Simulation summary

Task: estimate the DFT-PBEsol result for YSb2O4Cl [P4/mmm].
Answer: formation energy -2.15 eV/atom

Task: estimate the r2SCAN+U shifted to the HSE06 gap result for rhombohedral Fr<sub>2</sub>LiMn<sub>3</sub>F<sub>12</sub> [No. 148].
Answer: onset of direct absorption at 1 per μm 3.70 eV, theoretical onset above band gap 0.08 eV, onset of direct absorption at 10 per μm 4.24 eV, direct absorption at 589 nm 0.00 per μm and efficiency of an ideal solar cell 0.5 μm thick by direct absorption 0.5 %

Q: What does MACE-MPA-0+D3(BJ) (machine-learned potential) give for Zn2GeTe4 [I-42m] (-0.75% uniaxial strain along [100]) (remark: without LO-TO splitting)?
A: The highest zone-center phonon is 212 cm-1.

Q: What does DFT-r2SCAN give for the cobalt aluminide/gallium nitride (000-1) interface?
A: The interface energy is 0.84 J/m².

Task: estimate the DFT-r2SCAN result for Y3Sc2Ge3 [P63/mcm].
Answer: electrons outside the atoms per formula unit 0.46

Q: What does rev-vdW-DF2 give for a substitutional Ge impurity at the Nb site in 2H-niobium disulfide (1 out of 8) (remark: doubtful: the cells may differ in a second way, such as a distortion that only some of them made, so their differences needn't come from the stated change)?
A: The density of states within about 0.4 eV of the Fermi level is 0.633 states/eV per atom.

Q: What does r2SCAN + SOC give for cubic Lu<sub>3</sub>TlC [No. 221] (remark: The undoped crystal's own electrons and holes change the coefficient by 10 μV/K or more up to 10²⁰ per cm³ at 300 K, up to 10²⁰ at 600 K and up to 10²¹ at 900 K, and the second set's often at heavier doping and lower temperature too. Those values, of which some even have their sign reversed, hang on the overlap, and on giving electrons and holes the same relaxation time. r2SCAN can close a real gap. HSE06 gives these bands no gap)?
A: The undoped carriers of each sign (300 K) is 5e+19 per cm³, the undoped carriers of each sign (600 K) is 9.5e+19 per cm³ and the undoped carriers of each sign (900 K) is 1.8e+20 per cm³.

Task: estimate the DFT-r2SCAN result for tetragonal AcZnPa<sub>2</sub>N<sub>5</sub> [No. 140].
Answer: distance to the next valence band 0.00 eV

Task: estimate the r2SCAN+SOC result for cubic ReSi (rhenium monosilicide) [No. 198].
Answer: volume 13.6 Å³/atom
Measurements on it find a volume of 13.61 Å³/atom (diffraction).

Task: estimate the DFT-r2SCAN result for In7Ga2 [P-31m].
Answer: formation energy 0.06 eV/atom

Task: estimate the r2SCAN+rVV10 result for monoclinic Ge<sub>2</sub>AsTe<sub>6</sub> [No. 15].
Answer: quadrupole coupling size (As) 34.5 MHz and highest NQR line (As) 19.9 MHz

Task: estimate the rVV10 result for hexagonal LaFBr<sub>2</sub> [No. 194] (uniaxial strain ε = +1.5% along [11-20]) (remark: without LO-TO splitting).
Answer: highest zone-center phonon 301 cm-1

Q: What does DFT-r2SCAN give for cubic MgTaCoZn [No. 216]?
A: The density is 9.74 g/cm³, the energy above competing phases is 300 meV/atom and the cohesive energy is 3.83 eV/atom.

Task: estimate the r2SCAN+U result for Li8Mn2Pd2O11 [P1].
Answer: magnetic moment 0.26 μB/atom

Q: What does r2SCAN with HSE06 band edges give for a substitutional O impurity at the P site in triclinic RuP<sub>3</sub> [No. 2] (Wyckoff position 2i (0.18, 0.05, 0.94)) (remark: further charges may be stable)?
A: The emission width at 300 K (hole capture at charge 0) is 0.25 eV.

Q: What does r2SCAN+rVV10 shifted to the HSE06 gap give for MgSb4Se7 [C2/m]?
A: The theoretical onset above band gap is 0.24 eV, the onset of direct absorption at 10 per μm is 1.31 eV, the direct absorption at 589 nm is 39 per μm and the efficiency of an ideal solar cell 0.5 μm thick by direct absorption is 21.1 %.

Q: What does DFT-r2SCAN give for monoclinic CsLiCdF<sub>4</sub> [No. 11]?
A: The hole mass (along c) is 12 m_e and the hole mass (along b) is 19 m_e.

Q: What does r2SCAN+U give for rhombohedral Ca<sub>3</sub>MgMnO<sub>6</sub> [No. 167] (600 K)?
A: The cubic forces at classical thermal displacements percent of harmonic is 19, the four phonon percent of heat carrying phonons scattering is 12 and the tunnelling percent of conductivity is 24.

Task: estimate the DFT-HSE06 result for a substitutional Al impurity at the Hf site in monoclinic Mg<sub>2</sub>HfO<sub>4</sub> [No. 12] (remark: further charges may be stable).
Answer: transition level above valence band (0/-1) 0.94 eV and transition level below conduction band (0/-1) 4.54 eV

Task: estimate the r2SCAN+rVV10 with HSE06 band edges result for Ca on Ga's site in CaGa2Se4 [I422].
Answer: unpaired electrons (charge +3) 0.00, unpaired electrons (charge +1) 0.00, unpaired electrons (charge 0) 1 and unpaired electrons (charge -1) 0.00

Task: estimate the SevenNet-l3i5+D3(BJ) (machine-learned potential) result for a two-dimensional crystal of orthorhombic SrO<sub>4</sub>Cl<sub>2</sub> [No. 68] (1-layer-thick film).
Answer: cleavage energy 0.38 J/m2

Q: What does r2SCAN+U give for tetragonal BaAcMnO<sub>4</sub> [No. 107]?
A: The magnetisation is 0.45 T and the spin polarisation at Fermi level is 100 %.

Q: What does DFT-HSE06 give for orthorhombic MnAlCrO<sub>4</sub> [No. 74]?
A: The sizes of the largest moments within atomic spheres (Mn) is 4.03 μB and the sizes of the largest moments within atomic spheres (Cr) is 2.45 μB.

Q: What does rSCAN give for rhombohedral KClF<sub>2</sub> [No. 166]?
A: The theoretical smallest direct gap is 3.822 eV.